HoSCl (Pmmn), P = 2 GPa
functional: MACE-MPA-0+D3(BJ) (machine-learned potential)
volume: 24.4 Å³/atom

BGSe (Pc)
functional: vdW-DF-cx
volume: 26.0 Å³/atom
measured: volume 26.01 Å³/atom (93 K, diffraction)

Sr6GaAl2 (Immm)
functional: r2SCAN
volume: 38.4 Å³/atom

Ta4Nb4Ru (R3)
functional: r2SCAN+rVV10
volume: 17.3 Å³/atom